* ScMn3Rh3P4 in No. 187: r2SCAN (remark: metallic, and in good metals electrons carry most of the heat) K/G 1.67, P-wave velocity V_P 6.01 km s⁻¹, speed of sound (transverse waves) 3.46 km s⁻¹, average sound velocity 3.85 km s⁻¹, Debye characteristic temperature 476 K, κ_ph,min 1.2 W/(m·K)
* Cs3Tl3CuBr8 in No. 12: r2SCAN+rVV10 electron DOS effective mass 8.3 m₀, N_c at 300 K 6e+20 cm^-3, E(next same-spin CB) − E(lowest CB) 2.77 eV, effective mass of holes 1.6 m₀, DOS effective mass m*_DOS (holes) 1.7 m₀, effective DOS N_v (T = 300 K) 5.8e+19 cm^-3
* Ba2SrAl2Si2 in Immm: r2SCAN free-carrier plasma energy without interband screening 2.15 eV, lowest principal unscreened plasma frequency 0.63 eV, lowest plasmon energy 10.87 eV, absorptance averaged over the solar spectrum in the opaque limit 59 %, light transmittance τ_v of a 10 nm layer 33 %, width of the energy range where the principal components of Re ε differ in sign 0.27 eV
* lead diselenide in No. 140: r2SCAN cell parameter a 6.478 Å, c-axis length 7.799 Å, crystal density 7.409 g cm⁻³, nearest-neighbor distance averaged over all atoms 2.653 Å, nearest-neighbor distance averaged over Se atoms 2.377 Å; vs expt.: a = 6.427, c = 7.703 Å (powder X-ray diffraction)
* H2MnAsO5 in No. 15, neutral missing H atom (V_H), 36-atom simulation cell: HSE06 (remark: not the ground state) calculated largest spacing between adjacent energy levels near the Fermi level 2.971 eV, calculated gap between the highest occupied and lowest unoccupied levels 2.971 eV, net spin magnetic moment per cell 15 Bohr magnetons, maximum site-projected spin moment 3.468 Bohr magnetons
* chalcopyrite Ga0.5Al0.5As: r2SCAN+rVV10 heat of formation -0.52 eV per atom
* I41/a SrWO4 (001)/Cmce Bi2TeO6 (010) heterojunction: r2SCAN+rVV10 with HSE06 band edges valence band lineup (film measured from the substrate) -1.15 eV, conduction band lineup (film measured from the substrate) 1.83 eV
* Zr36GaGe17N18 in No. 187: r2SCAN heat of formation -1.28 eV per atom
* ScMg3Pt12 in No. 123: r2SCAN ε_2 at 0.5 eV excluding the intraband (Drude) term 44, ε_2 at 0.75 eV excluding the intraband (Drude) term 36, ε_2 at 1 eV excluding the intraband (Drude) term 35, ε_2 at 1.25 eV excluding the intraband (Drude) term 31, ε_2 at 1.5 eV excluding the intraband (Drude) term 28, ε_2 at 2 eV excluding the intraband (Drude) term 24
* 2D heterostructure Mo0.25W0.75Te2/HfSeS: r2SCAN+rVV10 with HSE06 band edges (remark: unreliable, as it has next to no gap) conduction band lineup (top layer measured from the bottom layer) 1.04 eV
* Gd2W4O15 in P21/c: r2SCAN+U heat of formation -2.64 eV per atom
* ordered Cd0.5Zn0.5S0.75Se0.25 in No. 35, +3.6% [010] uniaxial strain: r2SCAN (remark: without LO-TO splitting) highest Γ-point phonon frequency 290 1/cm
* NbIrS4(0 0 1) slab in No. 31, S termination above S, S, S and Nb2Ir2, from the bulk band edges: r2SCAN+rVV10 surface ionization potential 6.08 eV
* Cs2LaInBr6 in No. 14: r2SCAN+rVV10 heat of formation -1.88 eV per atom
* CdNiIO6 in No. 163: r2SCAN electron DOS effective mass 7.6 m₀, N_c at 300 K 5.3e+20 cm^-3, E(next same-spin CB) − E(lowest CB) 0.01 eV, effective mass of holes 5.2 m₀, DOS effective mass m*_DOS (holes) 4.7 m₀, effective DOS N_v (T = 300 K) 2.6e+20 cm^-3
* FrAg3S2 in No. 164: PBEsol (remark: without LO-TO splitting) highest Γ-point phonon frequency 362 1/cm
* Ca2Fe3Sb(PO4)6 in R3: HSE06 calculated smallest valence-to-conduction band separation at the same k-point 3.94 eV, calculated band gap including spin-orbit coupling 3.91 eV
* SrSnOTe in Pbcm: r2SCAN+rVV10 principal component of the electric field gradient at the oxygen site 6.66 ×10²¹ V/m², EFG asymmetry parameter η at the O site 0.32, O quadrupolar coupling constant C_Q (absolute value) 4.12 MHz, highest O NQR frequency 1.21 MHz, principal component of the electric field gradient at the tellurium site 25.9 ×10²¹ V/m², EFG asymmetry parameter η at the Te site 0.35
* Hg2In2PaI6 in No. 12: r2SCAN+rVV10 heat of formation -0.62 eV per atom
* Cu4Au3Zn2 in No. 2: r2SCAN elastic constant C45 -5.5 GPa, elastic constant C46 14.1 GPa, elastic constant C56 -1.0 GPa
* Y5Ir4Au in No. 123: r2SCAN position of the reflectivity dip 490 nm, dip reflectance 32 %
* NaAg4Cl5 in No. 139, +0.75% [001] uniaxial strain: r2SCAN minimum optical phonon frequency ω_min at the Γ point (imaginary modes negative) 23.70 1/cm
* copper antimony disulfide in No. 2: r2SCAN+rVV10 hole effective mass along a direction 15° from [111] 0.62 m₀, hole effective mass along a direction 20° from [01−1] 0.72 m₀, hole effective mass along a direction 13° from [1−1−1] 2.5 m₀
* A15 Cr3Ga: MACE-MPA-0 (a learned potential that was trained on PBE), at its own relaxed structure and not DFT's average volume per atom 12.3 Å³/atom; vs expt.: volume = 12.58 Å³/atom (diffraction)
* CaYCuSe3 in P21/m: r2SCAN hole eff. mass (b direction) 0.38 m₀, effective hole mass along a direction tilted 20° from the normal to the b–c plane 12 m₀, effective hole mass along a direction tilted 20° from the c axis 37 m₀
* MgAu2Al3 in Pmc21: r2SCAN Bader partial charge averaged over Mg sites 1.61 e, Bader partial charge averaged over Au sites -3.16 e, Bader partial charge averaged over Al sites 1.57 e
* CaNiSi2O6 clinopyroxene: r2SCAN+U and HSE06 position of the strongest infrared absorption band 873 1/cm, I_IR of the strongest band 1068 km/mol, total infrared absorption intensity 7010 km/mol, highest LO frequency of the IR-active modes 1128 1/cm
* ordered CaGe0.5Si0.5N2 in No. 82, missing Ge atom (V_Ge): r2SCAN with HSE06 band edges (remark: further charges may be stable) zero-phonon line for electron capture in charge state -3 2.31 eV, lattice relaxation energy for electron capture by the -3 charge state 0.78 eV, mean phonon energy E_ph for capture of an electron by the -3 charge state 64 meV, configuration-coordinate crossing-point barrier for electron capture by the -3 charge state 0.75 eV, emission maximum assuming radiative electron capture by a center of charge -3 1.53 eV, free-to-bound emission linewidth at 300 K (electron capture in charge state -3) 0.57 eV
* LiCu2PSe4 in No. 121: r2SCAN calculated smallest valence-to-conduction band separation at the same k-point 1.14 eV
* Ag3In2(PO4)3 in No. 15: r2SCAN r.m.s. amplitude of vibration of silver parallel to the a axis at 298 K 0.133 Å, r.m.s. amplitude of vibration of silver parallel to the b axis at 298 K 0.194 Å, 298 K rms displacement ⟨u_c²⟩^(1/2) of silver atoms 0.142 Å, r.m.s. amplitude of vibration of indium parallel to the a axis at 298 K 0.076 Å, r.m.s. amplitude of vibration of indium parallel to the b axis at 298 K 0.079 Å, 298 K rms displacement ⟨u_c²⟩^(1/2) of indium atoms 0.077 Å
* Ti4Al in I4/m: PBEsol electronic density of states near the Fermi level (within about 0.2 eV) 1.328 states/eV per atom, free-carrier plasma energy averaged over all directions 2.984 eV, intraband plasma frequency ω_p (E ∥ ab) 3.085 eV, c-axis Drude plasma frequency 2.772 eV, product of resistivity and electron mean free path, averaged over directions 11.13 10⁻¹⁶ Ω m², basal-plane resistivity scaling figure of merit (ρ_0λ) 10.50 10⁻¹⁶ Ω m²
* MgAgZn2 in No. 119: PBEsol B_0 79 GPa